PBEsol predicts that ordered AlP0.5Sb0.5 (P-4m2) (-0.75% [001] uniaxial strain) (remark: doubtful) has an electron effective mass m* of 0.20 m₀. r2SCAN gives rock salt SnAs (Fm-3m) (at 1.5 GPa) a calculated energy gap of 0.0 eV. r²SCAN+rVV10 gives Cs2CoPd2Se4 (Fmmm) a current spin polarization along the optimal direction of 0.0 %, a max. AM spin splitting of 0.00 eV and an average altermagnetic spin splitting of 0.000 eV. PBE+U predicts that bunsenite (NiO) has an average volume per atom of 10 A^3/atom. Measurements on it find a volume of 9.08 Å³/atom (diffraction). r2SCAN predicts that AlB2-type ScB2 has an unscreened plasma frequency ω_p from the r²SCAN functional of 5.57 eV, a 300 K resistivity of 8-nm-wide square nanowires calculated with the r²SCAN functional of 20.0 μΩ·cm, a r2SCAN electron-phonon resistivity at 77 K in the Ziman approximation of 0.22 μΩ·cm, a r2SCAN phonon-limited TCR at room temperature of 0.56 % per K, an electron transport lifetime τ_tr at room temperature (Drude model, r2SCAN) of 18.1 fs and an electrical resistivity anisotropy ratio (max/min) of 1.11. r2SCAN gives EuTiF6 (Fm-3m) a largest atom-resolved magnetic moment of 6.52 μB, a μ_0M_s of 0.53 T and an energy change from FM to the most stable non-FM ordering of 17 meV per magnetic atom. PBE gives FeAsO4 (Pc) a net spin moment of 0.0 Bohr magnetons per atom. PBEsol gives cubic Cs2AgInCl6 (lattice parameters set to Cs2AgBiCl6 values) an average nearest-neighbor distance of 2.830 Å and a mean distance between the indium site and the 6 closest atoms of 2.569 Å. PBEsol gives ordered Ge0.5Si0.5C (R3m) ((0001)-plane biaxial strain: +2.4%) a (0001) out-of-plane strain of -0.410 %. r²SCAN+rVV10 gives MnSnO3(OH) (Cc) a largest atom-resolved magnetic moment of 3.30 μB, a μ_0M_s of 0.68 T and an energy change from FM to the most stable non-FM ordering of 1 meV per magnetic atom. r²SCAN+rVV10 gives Ti2OI2 (I4/mmm) a net spin moment of 0.0 Bohr magnetons per atom. r²SCAN with the coupling to phonons predicts that Tb3As2S (Immm) has an electronic heat capacity coefficient γ_el (r2SCAN functional) of 4.14 mJ/(mol K²). MACE-MPA-0 (machine-learned potential) gives CaGa2Si2O8 (P-3c1) a formation enthalpy of -2.7 eV/atom. r2SCAN predicts that Li3Sr4H12 (I4/mmm) has a density of 3.03 g/cm^3, a cohesion energy of 2.60 eV/atom and a D(E_F) of 0.049 per eV per atom. HSE06 predicts that K2NaSb (Cmcm) has a formation enthalpy of -0.5 eV/atom. HSEsol gives a two-dimensional crystal of Na2InGa3O6 a calculated energy gap of 1.4 eV. PBEsol predicts that fluorite-type LaH2 (Fm-3m) (at 10 GPa) has a lattice constant a of 5.374 Å, a density of 6.030 g/cm^3, an average nearest-neighbor distance of 2.327 Å, a minimum distance from H to its nearest neighbors of 2.327 Å, a distance from H to its farthest first-shell neighbor of 2.327 Å and a relative volume variation of -11.38 %. Measurements on LaH2 (Fm-3m) at ambient pressure find a = 5.658 Å (diffraction). Measurements on LaH2 (fcc, Fm-3m) at ambient pressure find a density of 5.14 g/cm³. r²SCAN+D4 predicts that Ag5BiSe4 (P2/m) has a density of 7.88 g/cm^3 and an energy above the lowest-energy combination of other phases of 47 meV atom⁻¹. HSE06 predicts that LiC3I (P-3) has a calculated energy gap of 0.0 eV. rev-vdW-DF2 predicts that LaBiSe (P4/nmm) has a net spin moment of 0.0 Bohr magnetons per atom. r2SCAN gives GeI2 (R-3m) a r2SCAN high-frequency relative permittivity of 6.92. r2SCAN gives Mn2NiSi6 (Cmmm) (no spin) a density of 4.94 g/cm^3, a cohesion energy of 4.56 eV/atom and a D(E_F) of 0.331 per eV per atom. PET-OMAD-S (machine-learned potential) predicts that BaSrNBr (P2/m) has a bulk elastic modulus of 42 GPa. HSE06 predicts that CsMoO3F (Cm) has a calculated minimum direct energy gap of 4.73 eV. r2SCAN gives K2CdO2 (Pbcn) a net spin moment of 0.0 Bohr magnetons per atom. PBEsol gives PdAl (P213) an electron-phonon resistivity at 300 K of 14 μΩ·cm. r2SCAN predicts that pyrochlore La2Sn2O7 has a density of 6.75 g/cm^3, an energy above the lowest-energy combination of other phases of -120 meV atom⁻¹ and a cohesion energy of 5.93 eV/atom. PBEsol gives ZnO ((0001)-plane biaxial strain: +0.75%) a softest optical mode frequency at q = 0 (negative if unstable) of 89.44 cm-1, a directionally averaged lattice thermal conductivity κ_L at room temperature of 46.63 W/(m K), a κ_L perpendicular to c at room temperature of 45.07 W/(m K), a c-axis component of the lattice thermal conductivity tensor at room temperature of 49.75 W/(m K) and an average κ_L at room temperature (isotopically pure) of 51.41 W/(m K). In experiments on unstrained ZnO (P63mc), the thermal conductivity is 60 W/(m K) (ceramic, 298 K, 0.5% porosity) and the thermal conductivity is 54 W/(m K) (single crystal, along c, 300 K). In experiments on unstrained ZnO (wurtzite, P63mc), the thermal conductivity is 60 W/(m K) (in the basal plane). r2SCAN gives Ta2Fe (I4/mcm) a net spin moment of 0.0 Bohr magnetons per atom. r2SCAN gives LiMgRhCl6 (R3) (element: Li) an average Li binding energy of 4.48 eV/atom, an average voltage for complete lithium deintercalation of 4.48 V, a volume expansion on Li insertion, relative to the empty host of 4.8 %, an energy above competing phases after complete Li removal of 47 meV atom⁻¹ and an average voltage for full Li extraction of 4.48 V. PBEsol predicts that VWC2 (P63/mmc) (compare: mixture) has a volume V from the PBE functional revised for solids (PBEsol) of 9.60 A^3/atom and an E_form at the PBEsol level of -0.383 eV/atom. PBEsol predicts that HfWAlC (P-6m2) has an elastic stiffness coefficient c33 of 300.1 GPa, an elastic stiffness coefficient c44 of 134.7 GPa, a ν_H of 0.234, a polycrystalline longitudinal sound velocity of 5.426 km s⁻¹, a transverse wave speed c_T in a polycrystalline solid of 3.196 km s⁻¹ and a Debye temperature (elastic) of 433.0 K.